Crystal  Space group  System  Method  Remark  Result  experimental value
Sr3Ga2Si3  Cmcm  -  r²SCAN  -  field gradient Vzz (Ga) -3.15 ×10²¹ V/m²; field gradient's asymmetry (Ga) 0.30; quadrupole coupling size (Ga) 13.0 MHz; highest NQR line (Ga) 6.61 MHz  -
CrH2P3O10  P21/c  -  r2SCAN+U shifted to the HSE06 gap  -  onset of direct absorption at 1 per μm 5.28 eV; calculated onset above band gap 0.03 eV; onset of direct absorption at 10 per μm 6.77 eV; direct absorption at 589 nm 0.00 per μm; efficiency of an ideal solar cell 0.5 μm thick by direct absorption 0.0 %  -
Pb2Se5  P1  holes  HSE06 + spin-orbit coupling  -  highest power factor over relaxation time (with a coefficient of at least 100 microvolt per K, 300 K) 4.9 ×10¹⁰ W/(m K² s)  -
(11-20)-oriented GdCuO2 surface  R-3m  terminated by GdCuO2 over GdCuO2, from the bulk band edges  r²SCAN  -  surface ionization energy 4.2 eV  -
(111)-oriented Ti6Ga2C surface  Fm-3m  terminated by Ti3Ga over C  r²SCAN  -  surface energy 1.8 J/m²  -
beryllium monoxide (BeO)  P42/mnm  (100) biaxial strain, ε = +1%  HSE06  -  calculated smallest direct gap 9.073 eV; hole mass (harmonic mean over directions) 1.150 m_e; median energy of the optical transitions 16.35 eV; energy relative to the unstrained cell 1.821 meV/atom; mean in-plane stress, positive in tension 4.361 GPa  unstrained BeO (wurtzite, P63mc): band gap 10.6 eV
TiVC2  C2/m  -  r²SCAN  -  density 5.38 g/cm³; energy above competing phases 35 meV/atom; cohesive energy 6.90 eV/atom; states at Fermi level 0.38 per eV per atom  -
LaCuOSe (102) (P4/nmm) covered by Ag (100) (Fm-3m)  -  -  r2SCAN+rVV10  -  shortest distance across 2.30 Å; interface dipole 0.829 eV  -
Ti3W2MoB4  Amm2  -  r²SCAN  -  reflectance (450 nm) 50 %; reflectance (550 nm) 54 %; reflectance (633 nm) 54 %; reflectance (650 nm) 54 %  -
amorphous Ta59Nb22Zr10Ga9 oxide  -  -  r2SCAN+rVV10  a learned potential made the glass; this method failed its lab check; its conductivities tend to be low  Allen-Feldman thermal conductivity (100 K) 0.376 W/(m K); Allen-Feldman thermal conductivity (150 K) 0.506 W/(m K); Allen-Feldman thermal conductivity (200 K) 0.597 W/(m K); Allen-Feldman thermal conductivity (250 K) 0.663 W/(m K); Allen-Feldman thermal conductivity (400 K) 0.775 W/(m K); Allen-Feldman thermal conductivity (500 K) 0.813 W/(m K)  -
selenium monosulfide (SeS)  P1  electron transport  HSE06 + spin-orbit coupling  -  Seebeck coefficient at 900 K (doping 1e+18 per cm³) -734 μV/K; Seebeck coefficient at 900 K (doping 1e+19 per cm³) -537 μV/K; Seebeck coefficient at 900 K (doping 1e+20 per cm³) -342 μV/K; Seebeck coefficient at 900 K (doping 1e+21 per cm³) -170 μV/K  -
MgPb3TeS2Se  P1  at 1 GPa  SCAN0  -  calculated smallest direct gap 2.347 eV  -
Zr6IrZn  R-3  -  r²SCAN  -  plasma frequency 3.20 eV; rms Fermi velocity 2.75 ×10⁵ m/s; resistivity times mean free path 14.7 ×10⁻¹⁶ Ω m²; lowest plasma frequency 3.17 eV; highest plasma frequency 3.25 eV; resistivity times mean free path along best axis 14.3 ×10⁻¹⁶ Ω m²  -
GaAlCrF6  C2  -  r2SCAN+U  -  elastic constant (C46) -3.1 GPa  -
Ti4AsSbBi2  P2/m  -  LDA  -  formation energy -0.4 eV per atom  -
CaCO3 (10-14) (R-3c) covered by ScAs (100) (Fm-3m)  -  -  r2SCAN+rVV10  this method failed a lab check: work of separation  work of separation 1.00 J/m²  -
Fr2AgAsI6  Fm-3m  -  r2SCAN+rVV10  -  electron density of states mass 0.47 m_e; effective density of conduction states at 300 K 8e+18 per cm³; distance to the next conduction band 2.44 eV; hole mass 0.35 m_e; hole density of states mass 1.0 m_e; effective density of valence states at 300 K 2.7e+19 per cm³  -
palladous sulfate (PdSO4)  C2/c  Li interstitial (Li(i))  r2SCAN with HSE06 band edges  further charges may be stable  transition level above valence band (+1/0) 1.90 eV; transition level below conduction band (+1/0) 1.25 eV  -
(0001)-oriented Li2InAl surface  R-3m  -  r²SCAN  -  surface energy 0.6 J/m²  -
ZrGe2O6  C2/c  -  r²SCAN  -  calculated least direct gap 4.87 eV  -
Sr2MnRh3Sb4  P-4m2  -  r²SCAN  -  states at the Fermi level 0.52 per eV per atom  -
(011)-oriented BaTeS3 surface  Pnma  terminated by S over Ba, from the bulk band edges  HSE06  -  surface ionization energy 5.3 eV  -
Li2HfCl6  R-3  -  HSE06+D3  -  calculated band gap 5.6 eV  -
lanthanum zinc pentaborate (LaZnB5O10)  P21/c  -  r²SCAN  -  energy above hull 0.0 meV/atom; cohesive energy 6.54 eV/atom; density 4.36 g/cm³  -